Laboratory data

KF (rock salt, Fm-3m, Z = 4) was studied experimentally, and its volume of the conventional unit cell equals 153.2 Å³.
Li2ZrF6 (hexagonal, P-31m, 9 atoms per cell) was studied experimentally, and its volume of the conventional unit cell equals 99.77 Å³.
TaAs (tetragonal NbAs-type, I41md, 8 atoms per cell, 300 K, powder XRD) was studied experimentally, and its volume of the conventional unit cell equals 137.5 Å³.
As measured, ZrO2 (cubic, Fm-3m, 12 atoms per cell) is found to have a volume of the conventional unit cell of 129.9 Å³.
As measured, NaNO3 (R-3c, hexagonal axes, 30 atoms per cell, 120 K, neutron diffraction) is found to have a volume of the conventional unit cell of 368.8 Å³.
BaTi2O5 (C2, 48 atoms per cell, 293 K, diffraction) was studied experimentally, and its volume of the conventional unit cell equals 609.5 Å³.
Te (hexagonal (A8), P3121, 3 atoms per cell, 293 K) was studied experimentally, and its volume of the conventional unit cell equals 102 Å³.
As measured, Ho4NiB14 (P4/mnc, 38 atoms per cell, 300 K, diffraction) is found to have a volume of the conventional unit cell of 387.7 Å³.
KNa2YSi6O15 (Imma, Z = 4, diffraction) was studied experimentally, and its volume of the conventional unit cell equals 1360 Å³.
As measured, Mo5Si3 (I4/mcm, Z = 4) is found to have a volume of the conventional unit cell of 456.4 Å³.
Ba2Mn2Sb2O (P63/mmc, 14 atoms per cell, diffraction) was studied experimentally, and its volume of the conventional unit cell equals 385 Å³.
As measured, RuO2 (tetragonal, P42/mnm, 6 atoms per cell, 298 K) is found to have a volume of the conventional unit cell of 62.65 Å³.
AgH5C5N2O2 (P21/c, Z = 4, 294 K, diffraction) was studied experimentally, and its volume of the conventional unit cell equals 600.4 Å³.
As measured, CsZn4P3 (P4/mmm, 8 atoms per cell, 200 K, diffraction) is found to have a volume of the conventional unit cell of 172.4 Å³.
SiC (4H, P63mc, Z = 4, 300 K) was studied experimentally, and its volume of the conventional unit cell equals 83.35 Å³.
Ho3Al2 (Zr3Al2 type, P42/mnm, Z = 4) was studied experimentally, and its volume of the conventional unit cell equals 503.8 Å³.
BiTeCl (hexagonal layered low-pressure phase, P63mc, Z = 2, single crystal, single-crystal XRD) was studied experimentally, and its volume of the conventional unit cell equals 193.5 Å³.
FeH12C2N2Cl4 (Pccn, 84 atoms per cell, 130 K, diffraction) was studied experimentally, and its volume of the conventional unit cell equals 984 Å³.
As measured, Mg2Sn (antifluorite, Fm-3m, Z = 4) is found to have a volume of the conventional unit cell of 309.2 Å³.
CaNiN (P42/mmc, Z = 2) was studied experimentally, and its volume of the conventional unit cell equals 89.88 Å³.
As measured, YbH9C5N2O8 (C2221, Z = 4, 296 K, diffraction) is found to have a volume of the conventional unit cell of 1016 Å³.
Gd3ReO7 (Cmcm, 44 atoms per cell, diffraction) was studied experimentally, and its volume of the conventional unit cell equals 583.9 Å³.
As measured, AcBr3 (P63/m, 8 atoms per cell, diffraction) is found to have a volume of the conventional unit cell of 264.5 Å³.
As measured, CaMn2P2 (trigonal CaAl2Si2-type, P-3m1, Z = 1, single crystal, 300 K, single-crystal XRD) is found to have a volume of the conventional unit cell of 99.88 Å³.